Calculated properties

* manganese tin oxide (MnSnO$_4$) in I4$_1$md, tetragonal: HSE06 maximum absolute site-projected moment within Mn spheres 2.64 μ_B
* strontium zirconium vanadium oxide (Sr$_3$ZrV$_2$O$_9$) in C2, monoclinic: HSE06 maximum absolute site-projected moment within V spheres 0.75 μ_B
* yttrium vanadium nitride (YVN$_2$) in P6$_3$/mmc, hexagonal: HSE06 maximum absolute site-projected moment within V spheres 1.25 μ_B
* MnSO4 in P-1: HSE06 maximum absolute site-projected moment within Mn spheres 4.29 μ_B; vs observed: MnSO4 (Cmcm): ordered moment = 4.8 μB (for Mn, 4.2 K, neutron powder diffraction)
* barium nickel ruthenium oxide (Ba$_3$NiRu$_2$O$_9$) in P-3m1, trigonal: HSE06 maximum absolute site-projected moment within Ni spheres 1.75 μ_B, maximum absolute site-projected moment within Ru spheres 1.55 μ_B, maximum absolute site-projected moment within O spheres 0.19 μ_B
* Mn$_2$O$_5$P in C2/c, monoclinic: HSE06 maximum absolute site-projected moment within Mn spheres 4.24 μ_B
* cesium barium zinc fluoride (Cs$_2$BaZn$_3$F$_{12}$) in R-3m, rhombohedral: HSE06 maximum absolute site-projected moment within Zn spheres 0.21 μ_B, maximum absolute site-projected moment within F spheres 0.15 μ_B
* manganese scandium tantalum oxide (Mn$_2$ScTaO$_6$) in P2$_1$/c, monoclinic: HSE06 maximum absolute site-projected moment within Mn spheres 4.20 μ_B
* cesium beryllium molybdenum fluoride (CsBe$_2$MoF$_8$) in R-3, rhombohedral: HSE06 maximum absolute site-projected moment within Mo spheres 1.78 μ_B
* BSc$_6$Te$_5$ in C2/m, monoclinic: HSE06 maximum absolute site-projected moment within Sc spheres 0.22 μ_B, maximum absolute site-projected moment within B spheres 0.13 μ_B
* barium iron iridium oxide (BaFeIrO$_6$) in P312, trigonal: HSE06 maximum absolute site-projected moment within Fe spheres 3.58 μ_B, maximum absolute site-projected moment within Ir spheres 1.12 μ_B, maximum absolute site-projected moment within O spheres 0.27 μ_B
* BiCu$_3$IO$_8$Se$_2$ in Pmmn, orthorhombic: HSE06 maximum absolute site-projected moment within Cu spheres 0.75 μ_B, maximum absolute site-projected moment within O spheres 0.20 μ_B